1. Cs7NaSi8 [Pa-3]: r2SCAN mean Bader atomic volume of cesium 43.2 Å^3, mean Bader atomic volume of sodium 10.6 Å^3, mean Bader atomic volume of silicon 38.2 Å^3
2. Mg5ZnO6 [C2/m], Li on Zn's site, in the growth that favours it most: r2SCAN with HSE06 band edges (remark: further charges may be stable) formation energy in the 0 charge state with the Fermi level at the valence band maximum 1.19 eV, formation energy in the -1 charge state with the Fermi level at the valence band maximum 1.94 eV
3. columbite calcium metaniobate, neutral V_Nb, at the Nb-rich extreme: r2SCAN E_f (unrelaxed) 18.88 eV, net moment change 1 μ_B
4. Ta(110)/Y2O3(110) stack: r2SCAN+rVV10 (remark: this method failed a lab check: a work of adhesion's change between two substrates) work of interfacial separation per unit area 1.80 J m⁻², work of adhesion (lesser of the work of separation and twice the metal surface energy) 1.80 J m⁻², equilibrium contact angle 112 °
5. Hf2Zr3In3 [Immm]: r2SCAN second-order elastic constant C44 30.0 GPa, second-order elastic constant C55 72.7 GPa, second-order elastic constant C66 88.6 GPa
6. NaYbSiO4 [Pnma, orthorhombic]: r2SCAN electron DOS mass mde 19 m_e, Nc at 300 K 2e+21 per cm³, energy of the next same-spin conduction band above the lowest conduction band 0.00 eV, separation between the spin-up and spin-down conduction band minima 3.73 eV, hole eff. mass 3.7 m_e, mh* (DOS) 2.5 m_e
7. cubic ZnTe(110)/cubic CdSe(110), fit 2: r2SCAN+rVV10 interface separation work (W_sep) 0.23 J m⁻², minimum film–substrate interatomic distance 2.52 angstrom, interface dipole -0.05 eV
8. CaMn2P2 [P-3m1, trigonal], [0001] axis strained by +1.5%, remaining dimensions unchanged: r2SCAN average DOS within approximately ±0.2 eV of the Fermi level 0.670 states/eV per atom, spin polarisation of the electronic states near the Fermi level -16.15 %, maximum site-projected spin moment 3.039 μ_B, total energy per atom referenced to zero strain 1.453 meV/atom, uniaxial normal stress (compression negative) 1.726 GPa [expt.: unstrained CaMn2P2 (P-3m1): ordered moment = 4.2 μB (single crystal, for Mn, 6 K, single-crystal neutron diffraction)]